formula  case  functional  remark  computed minimum direct band gap [eV]  measured
wurtzite LiI  strained +4.5% in shear between [11-20] and [0001]  DFT-r2SCAN  doubtful: the cells may differ in a second way, such as a distortion that only some of them made, so their differences needn't come from the stated change  5.044  LiI (P63mc): optical gap 6.12 eV (film, exciton spectrum)